{"formula": "Cs2Pb2(CO3)2(O2)", "sg": "C2/m", "xc": "r2SCAN", "density [g/cm³]": 5.15, "energy above competing phases [meV/atom]": 108, "cohesive energy [eV/atom]": 4.66}
{"formula": "Hf2Ti3Ni2Os3", "sg": "Pmma", "xc": "r2SCAN", "density [g/cm³]": 12.99, "energy above competing phases [meV/atom]": 21, "cohesive energy [eV/atom]": 6.71, "states at Fermi level [per eV per atom]": 0.33}
{"formula": "Cs3Ac2Cl9", "sg": "R3m", "xc": "PBE", "density [g/cm³]": 3.31, "energy above competing phases [meV/atom]": 87, "cohesive energy [eV/atom]": 3.86}
{"formula": "TiN", "case": "cell parameters taken from TiC", "xc": "PW91", "density of states within about 0.2 eV of the Fermi level [states/eV per atom]": 0.467, "mean Fermi velocity [10⁵ m/s]": 6.521}
{"formula": "K2Li2(SeO3)(SeO4)", "sg": "P1", "xc": "r2SCAN", "density [g/cm³]": 2.88, "energy above competing phases [meV/atom]": 45, "cohesive energy [eV/atom]": 3.86}
{"formula": "GaP doped to 10^17.7 cm⁻³ with beryllium, grown at 850 °C in 10^−1 bar of hydrogen with the anion chemical potential a fraction 0.45 of the way from the anion-poor to the anion-rich limit, and subsequently annealed at 550 °C", "xc": "r²SCAN", "log10 of the holes per cm³": 17.64, "acceptor level [eV]": 0.0392, "supersaturation [eV]": -1.05}
{"formula": "Li2NiO3", "sg": "C2/m", "xc": "r²SCAN+U", "net magnetic moment [μB/atom]": 0.00}
{"formula": "GaAlN2", "sg": "P3m1", "case": "biaxially strained by +1% in the (11-20) plane", "xc": "PBEsol+D3", "calculated band gap [eV]": 2.73}
{"formula": "Ba4NiAu", "sg": "Pmc21", "xc": "PBEsol", "net magnetic moment [μB/atom]": 0.00}
{"formula": "Sn6SiO8", "sg": "F-43m", "xc": "r2SCAN", "calculated band gap [eV]": 1.76}
{"formula": "NaMgZn3P3", "sg": "R3m", "xc": "PBEsol", "mean electron effective mass [m_e]": 0.37}
{"formula": "RbZnAlF6", "sg": "Imma", "xc": "r2SCAN", "bulk modulus [GPa]": 61}
{"formula": "Rb2AgHgF6", "sg": "I4/m", "xc": "r2SCAN", "formation energy [eV/atom]": -2.11}
{"formula": "BiHgF5", "sg": "P3m1", "xc": "r2SCAN", "net magnetic moment [μB/atom]": 0.00}
{"formula": "alpha-WO3", "sg": "P4/nmm", "xc": "r²SCAN+rVV10", "volume [Å³/atom]": 13.8, "experimental value": "volume = 13.83 Å³/atom (diffraction)"}
{"formula": "CeCdV2O8", "sg": "I-4m2", "xc": "r2SCAN", "net magnetic moment [μB/atom]": 0.00}
{"formula": "Li3Ta3Se4S2", "sg": "R3m", "xc": "r2SCAN", "calculated least direct gap [eV]": 1.55}
{"formula": "antifluorite K2PtBr6", "xc": "HSE06", "calculated least direct gap [eV]": 2.12}
{"formula": "Nb2GeB2", "sg": "P63/mmc", "xc": "r²SCAN with the coupling to phonons", "Sommerfeld coefficient γ in r2SCAN [mJ/(mol K²)]": 5.42}
{"formula": "HfGeO4", "sg": "Cmmm", "xc": "PBEsol", "remark": "without LO-TO splitting", "highest zone-center phonon frequency [cm-1]": 800}
{"formula": "Lu3O2NSe", "sg": "R3m", "xc": "r2SCAN", "formation energy [eV/atom]": -2.88}
{"formula": "InAlP2", "sg": "P3m1", "case": "biaxially strained by -0.8% in the (0001) plane", "xc": "PBEsol", "elastic constant C13 [GPa]": 43.55, "elastic constant C33 [GPa]": 158.5, "elastic constant C44 [GPa]": 29.68, "energy relative to the unstrained cell [meV/atom]": 1.485, "mean in-plane stress, positive in tension [GPa]": -1.314, "Poisson's ratio (Hill average)": 0.298}
{"formula": "KTiO(BO3)", "sg": "P3", "xc": "r2SCAN", "least principal strain coefficient in a field along the polar axis [pC/N]": -7.0, "largest coupling of a shear thickness vibration [%]": 25.7, "largest transverse coefficient e31,f of a clamped film [C/m²]": 1.05, "largest harvesting figure e31,f²/ε [GPa]": 10.8}
{"formula": "MgTiRh2", "sg": "Fm-3m", "xc": "isotropic Eliashberg theory in r²SCAN", "superconducting temperature by isotropic Eliashberg theory in r2SCAN [K]": 0.0}
{"formula": "TaVC", "sg": "Pca21", "xc": "r2SCAN", "calculated band gap [eV]": 0.00}
{"formula": "cuprite Cu2O", "case": "biaxially strained by -1% in the (001) plane", "xc": "PBEsol", "mean electron effective mass [m_e]": 0.94, "experimental value": "unstrained Cu2O (Pn-3m): electron mass = 0.96 m_e"}
{"formula": "MgSnO3", "sg": "Cm", "xc": "PBE+D3(BJ)", "remark": "doubtful: it includes the strain energy of another functional's geometry", "formation energy [eV/atom]": -2.11}
{"formula": "ZrPd2", "sg": "I4/mmm", "xc": "r2SCAN", "density [g/cm³]": 9.80, "energy above competing phases [meV/atom]": 12, "cohesive energy [eV/atom]": 5.42, "states at Fermi level [per eV per atom]": 0.58}
{"formula": "rhombohedral LaCrO3", "case": "transition: Néel", "xc": "r²SCAN+U fit to orders, mean field", "mean-field Néel temperature by the fit to orders [K]": 262}
{"formula": "LiMg2AlS4", "sg": "Cmmm", "xc": "r2SCAN", "formation energy [eV/atom]": -1.53}
{"formula": "wurtzite CdS", "sg": "P63mc", "case": "at 4.5 GPa", "xc": "r2SCAN", "mean electron effective mass [m_e]": 0.15, "experimental value": "CdS (P63mc) at ambient pressure: electron mass = 0.21 m_e (average weighted mass)"}
{"formula": "VAs", "sg": "Cmcm", "xc": "r2SCAN", "largest atomic moment [μB]": 1.56, "magnetisation [T]": 0.00, "size of the spin polarisation at Fermi level [%]": 0.0}